r2SCAN predicts that AgCu2SbSe4 [I-42m] has an electric field gradient V_zz at Ag of 2.21 ×10²¹ V/m², a silver electric field gradient (EFG) asymmetry parameter of 0.00, an electric field gradient V_zz at Cu of -0.81 ×10²¹ V/m², a copper electric field gradient (EFG) asymmetry parameter of 0.00, a magnitude of C_Q(Cu) of 4.30 MHz and a highest nuclear quadrupole resonance frequency of copper of 2.15 MHz.
r2SCAN gives yellow-phase CsSnI₃ [Pnma, orthorhombic] a r2SCAN band gap without spin-orbit coupling of 2.33 eV.
r²SCAN+rVV10 predicts that rhombohedral AgGaTe₂ [R3m, rhombohedral] has an unscreened plasma frequency of 1.22 eV, a root-mean-square Fermi velocity of 3.28 ×10⁵ m/s, a ρλ of 118 ×10⁻¹⁶ Ω m², a minimum plasma frequency of 0.66 eV, a highest plasma frequency ω_p in any direction of 1.42 eV and a resistivity–mean free path product along the best axis of 90.0 ×10⁻¹⁶ Ω m².
HSE06 predicts that N on As's site next to a vacancy of As in zinc-blende GaAs [F-43m] (remark: N_As–v_As can rearrange into a lower defect) has a metastable (3+/2+) triple donor level above the valence band of 0.29 eV, a metastable (3+/2+) triple donor level below the conduction band of 1.06 eV, a metastable (+/0) donor level above the valence band of 0.83 eV, a metastable (+/0) donor level below the conduction band of 0.52 eV, a metastable (0/-) acceptor level above the valence band of 0.69 eV and a metastable (0/-) acceptor level below the conduction band of 0.66 eV.
r²SCAN+rVV10 predicts that the (10-17) surface of SrCaTe2 [R-3m] (ending in half a plane of Ca over Te, from the bulk band edges) has a surface EA of 2.57 eV.
r2SCAN predicts that tetragonal FeAl [P4/mmm, tetragonal] has an optical reflectivity R at 450 nm of 44 %, an optical reflectivity R at 550 nm of 46 %, an optical reflectivity R at 633 nm of 47 % and an optical reflectivity R at 650 nm of 47 %.
HSE06 predicts that cubic Cs₂PbPdF₆ [Fm-3m, cubic] has a computed E_gap of 3.24 eV.
HSE06+D3(BJ) predicts that tetradymite-type Bi₂Se₂Te (remark: without LO-TO splitting) has a maximum zone-center phonon frequency (no LO-TO splitting) of 181 cm⁻¹. As measured, it has a highest zone-centre phonon of 159 cm⁻¹ (rhombohedral tetradymite-type, 300 K, polarised micro-Raman).
r2SCAN gives trigonal Rb₃Li₂TiF₉ [P-3m1, trigonal] an in-plane electron effective mass m*_ab of 33 mₑ.
HSE06 gives 1T-SnSe₂ [P-3m1, trigonal] a computed E_gap of 1.28 eV. As measured, SnSe2 (P-3m1) has a band gap of 1.21 eV (1T layered hexagonal (trigonal), 77.6 K, scanning tunneling spectroscopy).
r2SCAN predicts that trigonal FeTi₃S₆ [P-31c, trigonal] has an elastic shear modulus of 43.1 GPa, a Young's modulus E of 108 GPa, a Poisson's coefficient ν of 0.25, a volumetric mass density of 3.61 g/cm³, a K of 71.9 GPa and an elastic anisotropy (universal index) of 0.33.
PET-OMAD-S (machine-learned potential) gives orthorhombic Sr₂Pd₂Ag [Immm, orthorhombic] a bulk modulus K of 59 GPa.
BEEF-vdW predicts that monoclinic ordered AlSb₀.₆As₀.₄ [Cm, monoclinic] has an electron effective mass m* of 0.09 mₑ.
r²SCAN with spin–orbit coupling predicts that tetragonal V₅Cr₄Ru [P4/mmm, tetragonal] has a magnetization due to electron spin of 0.18 T.
HSE06 predicts that oxygen-site chlorine (Cl_{O}) in orthorhombic Y₂Mo₃O₁₂ [Pba2, orthorhombic] (4c (0.18, 0.37, 0.64)) has a (+/0) donor level above the valence band of 3.94 eV and a (+/0) donor level below the conduction band of 1.10 eV.
r2SCAN gives Sc4BBr3Cl2 [P-1] a unit-cell parameter a of 3.645 Å, a lattice parameter b of 7.622 Å and a lattice parameter c of 8.559 Å.
BEEF-vdW predicts that hexagonal SrHgSn [P6₃mc, hexagonal] (+2% [0001] uniaxial strain) has a mean atomic volume of 31.4 Å3/atom.
r2SCAN predicts that beta-Mn-type Mo₃Co₂N has a magnitude of C_Q(Co) of 4.72 MHz, a highest nuclear quadrupole resonance frequency of cobalt of 1.01 MHz, an electric field gradient V_zz at N of 0.08 ×10²¹ V/m², a nitrogen electric field gradient (EFG) asymmetry parameter of 0.00, a magnitude of C_Q(N) of 0.041 MHz and a highest nuclear quadrupole resonance frequency of nitrogen of 0.031 MHz.
r²SCAN+rVV10 predicts that triclinic Mn₃GeS₇ [P1, triclinic] has a m_e* at 6° from b of 0.42 mₑ, a m_e* at 11° from c of 0.93 mₑ and an electron effective mass perpendicular to the bc plane of 30 mₑ.
r²SCAN+rVV10 gives monoclinic Nb₂PtSe₂S₄ [C2/m, monoclinic] a bulk modulus K of 45 GPa.
r²SCAN+U gives trigonal Sr₃FeGe₂O₉ [P-3m1, trigonal] a mean Bader charge on strontium atoms of 1.63 e, a mean Bader charge on iron atoms of 1.98 e, a mean Bader charge on germanium atoms of 2.55 e and a mean Bader charge on oxygen atoms of -1.33 e.
PBEsol+DMFT gives tetragonal Tl₂FeF₅ [P4/mmm, tetragonal] a maximum dynamically screened moment of a d shell in the paramagnetic state of 4.796 μB and a maximum instantaneous local moment of a d shell of 4.815 μB.
PET-MAD-S 1.6 (machine-learned potential) gives Y3Sc2GaN6 [P4/mmm] a mean atomic volume of 13.0 Å3/atom.
r2SCAN gives CaSe2 [I4/mcm] a band gap pressure coefficient of -10.5 meV/GPa, a computed dE_g/d ln V of 0.52 eV, a computed dE_g^dir/d ln V of -0.65 eV and a K of 49.9 GPa.